Simulation summary

At the PET-OMAD-S+D3(BJ) (machine-learned potential) level, LuNa₃Cl₆ (R3̄) (remark: without LO-TO splitting) shows a highest optical phonon frequency at Γ of 267 cm^-1.

At the MACE-MPA-0 (machine-learned potential) level, BiLa₄Mg₄P₃O₂ (Amm2) (remark: without LO-TO splitting) shows a highest optical phonon frequency at Γ of 352 cm^-1.

According to r²SCAN+rVV10, PtSn₂Se₆ (P3̄1m) (under biaxial strain of +1.5% in the (0001) plane) (remark: without LO-TO splitting) has a highest optical phonon frequency at Γ of 232 cm^-1.

According to DFT (r2SCAN), lithium copper vanadate (Imma) (remark: without LO-TO splitting) has a highest optical phonon frequency at Γ of 888 cm^-1.

At the r²SCAN+rVV10 level, WCu₂Te₄ (I4̄2m) (remark: without LO-TO splitting) shows a highest optical phonon frequency at Γ of 246 cm^-1.

At the DFT (r2SCAN) level, V₂Sr₂BaO₈ (R3̄m) (remark: has imaginary modes; without LO-TO splitting) shows a highest optical phonon frequency at Γ of 877 cm^-1.

According to hybrid DFT (HSE06), NiSi2 (Fm-3m) (+3% uniaxial strain along [110], other dimensions held) (remark: without LO-TO splitting) has a highest optical phonon frequency at Γ of 329 cm^-1.

At the rigid-ion Morse (force field) level, GdScO3 (Pnma) (-1% uniaxial strain along [001]) (remark: without LO-TO splitting) shows a highest optical phonon frequency at Γ of 736 cm^-1. Experimentally, unstrained GdScO3 (Pnma) has a highest zone-centre phonon of 669 cm⁻¹ (single crystal, polarized Raman scattering at room temperature).